{"formula": "Zn6SeTe5", "sg": "P3m1, no. 156", "case": "+2% axial strain in the [1-100] direction", "xc": "PBEsol", "calculated direct band gap [eV]": 0.605}
{"formula": "Ac3MgAlS7", "sg": "P63, no. 173", "xc": "LDA", "reflectivity at 58.4 nm (TDDFT) [%]": 8.2, "reflectivity at 30.4 nm (TDDFT) [%]": 0.35, "inverse absorption coefficient α⁻¹ at 58.4 nm from time-dependent density functional theory [nm]": 10.2, "inverse absorption coefficient α⁻¹ at 30.4 nm from time-dependent density functional theory [nm]": 130.8}
{"formula": "diyttrium carbide", "sg": "Fd-3m, no. 227", "xc": "r2SCAN+rVV10", "ρ [g/cm^3]": 4.61, "energy relative to competing phases [meV/atom]": 17, "energy of cohesion [eV atom⁻¹]": 5.88, "N(E_F) [per eV per atom]": 0.62}
{"formula": "rubidium superoxide", "sg": "I4/mmm, no. 139", "xc": "PBEsol", "lowest q = 0 optical phonon frequency ν_opt (minus sign if imaginary) [cm⁻¹]": 147.2}
{"formula": "BaPb2Bi2Sb2", "sg": "R-3m, no. 166", "xc": "r2SCAN", "net spin moment [μB per atom]": 0.00}
{"formula": "Pt3Ga7", "sg": "Im-3m, no. 229", "xc": "r2SCAN", "width of the spectral range with hyperbolic behavior [eV]": 0.00, "metric chroma (C*)": 5, "L*": 79, "a* (CIE 1976 L*a*b*)": -2, "b* color value (+ yellow, − blue)": 5, "minimum plasma energy over polarizations [eV]": 4.98}
{"formula": "TiNiSi-type MnNiGe", "xc": "r2SCAN+rVV10", "ρ [g/cm^3]": 7.94, "energy of cohesion [eV atom⁻¹]": 4.48, "N(E_F) [per eV per atom]": 0.41}
{"formula": "WBe4C3", "sg": "P63/mmc, no. 194", "xc": "r2SCAN+rVV10", "ρ [g/cm^3]": 7.06, "energy relative to competing phases [meV/atom]": 21, "energy of cohesion [eV atom⁻¹]": 6.14}
{"formula": "Li7ONTe", "sg": "Imma, no. 74", "xc": "r2SCAN", "volume [Å3/atom]": 12.4}
{"formula": "ordered Zr0.5Ti0.5Te2", "sg": "P-3m1, no. 164", "xc": "r2SCAN+D4", "ρ [g/cm^3]": 6.11, "energy relative to competing phases [meV/atom]": 11, "N(E_F) [per eV per atom]": 0.33}
{"formula": "Na3BP2", "sg": "C2/m", "xc": "DD-RSH-CAM", "calculated band gap E_g [eV]": 2.67}
{"formula": "wurtzite-stannite copper magnesium tin sulfide", "xc": "r2SCAN", "modulus of elasticity in shear [GPa]": 26, "modulus of elasticity in tension [GPa]": 70}
{"formula": "Fr2MgSnTe4", "sg": "I-42m", "xc": "r2SCAN+rVV10", "ρ [g/cm^3]": 5.66, "energy relative to competing phases [meV/atom]": -2}
{"formula": "CaPb2Bi2", "sg": "P-3m1, no. 164", "xc": "PBEsol", "lowest q = 0 optical phonon frequency ν_opt (minus sign if imaginary) [cm⁻¹]": 25.66}
{"formula": "YAuGe", "sg": "P-6m2", "xc": "r2SCAN", "modulus of elasticity in shear [GPa]": 57, "modulus of elasticity in tension [GPa]": 144}
{"formula": "rock-salt barium sulfide", "sg": "Fm-3m, no. 225", "case": "under biaxial strain of +0.75% in the (111) plane", "xc": "PBEsol", "conduction-band effective mass [m_e]": 0.42}
{"formula": "Cs2Ni3S4", "sg": "P63/mmc, no. 194", "xc": "HSE06", "calculated band gap E_g [eV]": 2.40}
{"formula": "rock-salt scandium nitride", "sg": "Fm-3m, no. 225", "xc": "PBE", "volume [Å3/atom]": 11.5, "experiment": "volume = 11.39 Å³/atom (diffraction)"}
{"formula": "TiReRuGa", "sg": "F-43m, no. 216", "xc": "r2SCAN", "solar absorptance α_s (flat surface) [%]": 43, "plasmonic FOM (−Re ε/Im ε) at 633 nm": 0.00, "optical reflectivity at a wavelength of 633 nm [%]": 42, "visible light transmission (VLT) at 10 nm film thickness [%]": 23, "difference in %R between polarizations (λ = 633 nm) [points]": 0, "⟨ε_2^inter⟩ (λ = 800–2500 nm)": 34.4}
{"formula": "hexagonal lithium phosphide", "xc": "PBEsol", "remark": "without LO-TO splitting", "top zone-centre optical mode [cm⁻¹]": 489}
{"formula": "Ruddlesden–Popper Nd2Ti2O5S2", "xc": "HSE06", "remark": "4f levels left out", "calculated direct gap E_g^dir [eV]": 2.04}
{"formula": "HfZr2N3", "sg": "I4/mmm, no. 139", "xc": "r2SCAN", "in-plane ρ_0 × λ (⊥ c) [10⁻¹⁶ Ω m²]": 7.242, "c-axis resistivity–mean free path product [10⁻¹⁶ Ω m²]": 14.40, "Voigt-Reuss-Hill Poisson ratio ν_VRH": 0.252, "longitudinal wave velocity of the polycrystalline aggregate [km s⁻¹]": 7.140, "shear sound speed (polycrystalline) [km s⁻¹]": 4.112, "Θ_D (elastic) [K]": 595.3}
{"formula": "ThIrBeSi2", "sg": "I4mm, no. 107", "xc": "PBEsol with the coupling to phonons", "electronic specific heat coefficient γ [mJ/(mol K²)]": 4.97}
{"formula": "HfSiC2", "sg": "R3m, no. 160", "xc": "MACE-MPA-0 (machine-learned potential)", "volume [Å3/atom]": 13.5}
{"formula": "Ag3MnV2O8", "sg": "P-1, no. 2", "xc": "r2SCAN+U", "maximum local magnetic moment [μ_B]": 3.28, "μ_0M [T]": 0.00, "FM stabilisation energy against the most favourable competing order [meV per magnetic atom]": -1}
{"formula": "HfZrMoNb2N5", "sg": "Imm2, no. 44", "xc": "SevenNet-l3i5 (machine-learned potential)", "remark": "without LO-TO splitting", "top zone-centre optical mode [cm⁻¹]": 526}
{"formula": "Ni2In3", "sg": "P-3m1, no. 164", "case": "neutral In vacancy (V_In) (11-fold site), Ni-rich environment, 30 atoms per supercell", "xc": "LDA", "remark": "doubtful", "energy of formation [eV]": 1.36}
{"formula": "ThRu3Be2", "sg": "P6/mmm, no. 191", "xc": "PBEsol", "E_form [eV atom⁻¹]": -0.24}
{"formula": "zinc-blende boron phosphide", "sg": "F-43m, no. 216", "case": "under an applied pressure of 5 GPa", "xc": "PBEsol", "remark": "without LO-TO splitting", "top zone-centre optical mode [cm⁻¹]": 833, "experiment": "BP (zinc blende, F-43m) at ambient pressure: highest zone-centre phonon = 794 cm⁻¹ (300 K, Raman scattering)"}
{"formula": "c-boron arsenide", "case": "under biaxial strain of -1.2% in the (111) plane", "xc": "PBE+D2", "volume [Å3/atom]": 13.3, "experiment": "unstrained BAs (F-43m): volume = 13.63 Å³/atom (diffraction)"}
{"formula": "InPaO4", "sg": "C2/c, no. 15", "xc": "r2SCAN+rVV10", "net spin moment [μB per atom]": 0.00}
{"formula": "BeZnSe2", "sg": "R3m, no. 160", "case": "under biaxial strain of +0.5% in the (0001) plane", "xc": "PBEsol", "lattice constant a [Å]": 3.829, "lattice constant c [Å]": 18.70, "ρ [g/cm^3]": 4.875, "average nearest-neighbor distance [Å]": 2.282, "smallest first-neighbour distance of zinc [Å]": 2.398, "maximum first-shell bond length around zinc [Å]": 2.429}